Calculated properties

TlHF2 in R-3m; SevenNet-0 (machine-learned potential); volume 20 Å³ per atom
TlSrCrF6 in Imma, orthorhombic; r²SCAN+U; volume 16 Å³ per atom
dicobalt carbide in Pnnm, orthorhombic; GGA-PBEsol; volume 9 Å³ per atom [experimental value: volume = 9.38 Å³/atom (diffraction)]
V3CoIr6 in P21/m; r²SCAN; volume 14 Å³ per atom
chalcopyrite silver gallium sulfide; r²SCAN; volume 21 Å³ per atom [experimental value: volume = 21.15 Å³/atom (diffraction)]
ZnCd5Se2Te4 in P3m1, trigonal; GGA-PBEsol; volume 31 Å³ per atom
Rb2ZrBr5I in I4mm, tetragonal; HSE; volume 38 Å³ per atom
GdCu4In in F-43m, cubic; r²SCAN; volume 16 Å³ per atom